Calculated properties

Q: What does r2SCAN+U give for CeCoO3 [Cmcm]?
A: The computed energy band gap is 1.13 eV.

Q: What does DD-RSH-CAM with spin-orbit coupling give for Ba3GeS5 [Pnma] (structure from r2SCAN with the rVV10 vdW correction)?
A: The computed energy band gap is 3.87 eV.
Experimentally, it has a band gap of 3.0 eV (orthorhombic, single crystal).

Task: estimate the hybrid DFT (HSE06) result for Zn2TaN3 [Cmc21].
Answer: computed energy band gap 3.61 eV
As measured, Zn2TaN3 (alloy, P63mc) has a band gap of 2.4 eV (film, UV-Vis absorption).

Q: What does hybrid DFT (HSE06) give for fcc platinum(111) surface (9.0 Å slab)?
A: The computed energy band gap is 0.00 eV.
In experiments on bulk Pt (Fm-3m), the band gap is 0 eV (a metal, no gap).

Q: What does mTASK give for NaCl-type calcium monoselenide (structure from r2SCAN with the rVV10 vdW correction)?
A: The computed energy band gap is 3.85 eV.
In the lab, it shows a band gap of 3.85 eV (NaCl structure, 2 K, indirect, X-Gamma).

Task: estimate the hybrid DFT (HSE06) result for Hf2NiCu3AlGa [P3m1] (+2.25% biaxial strain parallel to (0001)).
Answer: computed energy band gap 0.00 eV

Task: estimate the rMGGAC result for Te2Se [R3m] (+2.4% biaxial strain parallel to (0001)).
Answer: computed energy band gap 0.69 eV

Q: What does hybrid DFT (HSE06) give for La3ScS6 [R-3]?
A: The computed energy band gap is 3.50 eV.

Task: estimate the hybrid DFT (HSE06) result for chalcopyrite cadmium tin diarsenide.
Answer: computed energy band gap 0.21 eV
Experiment gives it a band gap of 0.26 eV (chalcopyrite).

Task: estimate the DFT (r2SCAN) result for WMoSi4 [P4/mmm].
Answer: computed energy band gap 0.00 eV

Q: What does HSE12 give for NaLi2LaP2 [P-3m1]?
A: The computed energy band gap is 1.40 eV.

Task: estimate the hybrid DFT (HSE06) result for Cd3Zn4S7 [R3m].
Answer: computed energy band gap 2.43 eV